First-principles data

β-niobium hemicarbide by r2SCAN+SOC => D(E) averaged from about 0.4 eV below to about 0.4 eV above E$_F$ 0.450 states/eV per atom
fluorite-type nickel disilicide by DFT (LDA) => D(E) averaged from about 0.4 eV below to about 0.4 eV above E$_F$ 0.291 states/eV per atom, G$_{Hill}$ 55.66 GPa, aggregate Young's modulus Y (VRH) 149.9 GPa, stiffness matrix element C11 206.1 GPa, stiffness matrix element C12 141.6 GPa, stiffness matrix element C44 80.18 GPa
CsCl-type MnPd, Ag at the Mn position (AgMn), 25% Ag doping by AM05 (remark: not the ground state) => D(E) averaged from about 0.4 eV below to about 0.4 eV above E$_F$ 0.421 states/eV per atom, spin polarisation of the electronic states near the Fermi level -31.83 %, net spin magnetic moment per cell 13.37 Bohr magnetons, maximum site-projected spin moment 3.872 Bohr magnetons
BaGaSi (#129) by PBEsol+D3(BJ) => D(E) averaged from about 0.4 eV below to about 0.4 eV above E$_F$ 0.494 states/eV per atom
Ag$_3$AuIn$_2$Ni$_6$ (#156), neutral missing Ag atom (VAg) (site 2 of 3), 36 atoms per supercell by DFT-r2SCAN => D(E) averaged from about 0.4 eV below to about 0.4 eV above E$_F$ 1.084 states/eV per atom
Ag$_3$PY (#99) by DFT-HSE06 => D(E) averaged from about 0.4 eV below to about 0.4 eV above E$_F$ 0.311 states/eV per atom, maximum zone-centre vibrational frequency of the computational cell 276.8 cm^-1
Sb$_3$Se$_4$ (#176) by DFT-HSE06 => D(E) averaged from about 0.4 eV below to about 0.4 eV above E$_F$ 0.371 states/eV per atom
L21 Co$_2$MnSi, Sb at the Si position (SbSi), 1 in every 8 substituted by DFT-PBEsol => D(E) averaged from about 0.4 eV below to about 0.4 eV above E$_F$ 0.403 states/eV per atom, spin polarisation of the electronic states near the Fermi level 46.22 %, net spin magnetic moment per cell 41 Bohr magnetons, maximum site-projected spin moment 3.025 Bohr magnetons
Pt$_3$Se$_8$Sn (#164), In at the Pt position (InPt) (site 1 of 2), 1 in every 9 substituted by r2SCAN+D3(BJ) => D(E) averaged from about 0.4 eV below to about 0.4 eV above E$_F$ 0.150 states/eV per atom
Al$_4$Co$_5$NiTa$_2$ (#139) by rev-vdW-DF2 => D(E) averaged from about 0.4 eV below to about 0.4 eV above E$_F$ 0.596 states/eV per atom
Cu$_2$GeSn$_3$Te$_6$ (#12) by SOGGA => D(E) averaged from about 0.4 eV below to about 0.4 eV above E$_F$ 0.375 states/eV per atom
Al$_6$CoCu$_3$ (#156), Hg at the Al position (HgAl) (site 6 of 6), 1 in every 18 substituted by WC => D(E) averaged from about 0.4 eV below to about 0.4 eV above E$_F$ 0.214 states/eV per atom
A15 CoV$_3$, Pb at the vanadium position (Pb$_{V}$), 1 in every 24 substituted by DFT-HSE06 => D(E) averaged from about 0.4 eV below to about 0.4 eV above E$_F$ 0.543 states/eV per atom
S$_3$SeSn$_4$Te$_4$ (#156), neutral missing Te atom (VTe) (site 1 of 4), 36 atoms per supercell by rVV10 (remark: doubtful: the cells may differ in a second way, such as a distortion that only some of them made, so their differences needn't come from the stated change) => D(E) averaged from about 0.4 eV below to about 0.4 eV above E$_F$ 0.383 states/eV per atom
FeGa$_3$Sc$_4$ (#123) by DFT-r2SCAN => D(E) averaged from about 0.4 eV below to about 0.4 eV above E$_F$ 0.371 states/eV per atom
C$_4$CuSc$_8$ (#2) by DFT-PBEsol (remark: doubtful: it relaxed to a cell whose proportions differ from the given one's by over 8%) => D(E) averaged from about 0.4 eV below to about 0.4 eV above E$_F$ 0.803 states/eV per atom
AlMnNi$_5$ (#123) by DFT (LDA) (remark: not the ground state) => D(E) averaged from about 0.4 eV below to about 0.4 eV above E$_F$ 1.019 states/eV per atom, maximum site-projected spin moment 2.574 Bohr magnetons
beta-cobalt metal by AM05 => D(E) averaged from about 0.4 eV below to about 0.4 eV above E$_F$ 1.149 states/eV per atom, spin polarisation of the electronic states near the Fermi level -62.57 %, maximum site-projected spin moment 1.610 Bohr magnetons [measured: Co (cubic close-packed (fcc), nanocrystalline, Fm-3m): ordered moment 1.8 μB (film, 21.6 nm, for Co, 300 K, SQUID magnetometry)]
Cr$_2$HfN$_5$Ti$_2$ (#166) by DFT-r2SCAN (remark: not the ground state) => D(E) averaged from about 0.4 eV below to about 0.4 eV above E$_F$ 0.299 states/eV per atom, spin polarisation of the electronic states near the Fermi level -12.28 %, maximum site-projected spin moment 2.392 Bohr magnetons
AgCaCl$_4$ (#140) by optB88-vdW => D(E) averaged from about 0.4 eV below to about 0.4 eV above E$_F$ 0.388 states/eV per atom
AlGaNi$_4$ScTi (#44) by DFT-PBEsol => D(E) averaged from about 0.4 eV below to about 0.4 eV above E$_F$ 0.708 states/eV per atom, ΔH$_{mix}$ relative to ScTiNi$_4$Al$_2$ (P-6m2) and ScTiNi$_4$Ga$_2$ (P-6m2) -0.748 meV atom⁻¹
Sc3SiS2 (C2/m), In substituting for Sc (site 1 of 2), 1 in 15 by r2SCAN+SOC => D(E) averaged from about 0.4 eV below to about 0.4 eV above E$_F$ 0.341 states/eV per atom
NbNi$_2$Si$_2$Ta (#31), pressure: 8 GPa by DFT-HSE06 => D(E) averaged from about 0.4 eV below to about 0.4 eV above E$_F$ 0.385 states/eV per atom
CoPt2Ni9 (P4/mmm), +0.8% uniaxial strain along [100] by DFT-PBEsol => D(E) averaged from about 0.4 eV below to about 0.4 eV above E$_F$ 1.450 states/eV per atom, spin polarisation of the electronic states near the Fermi level -56.79 %, maximum site-projected spin moment 1.793 Bohr magnetons, strain energy per atom 0.361 meV atom⁻¹, axial stress under uniaxial loading (tensile positive) 1.381 GPa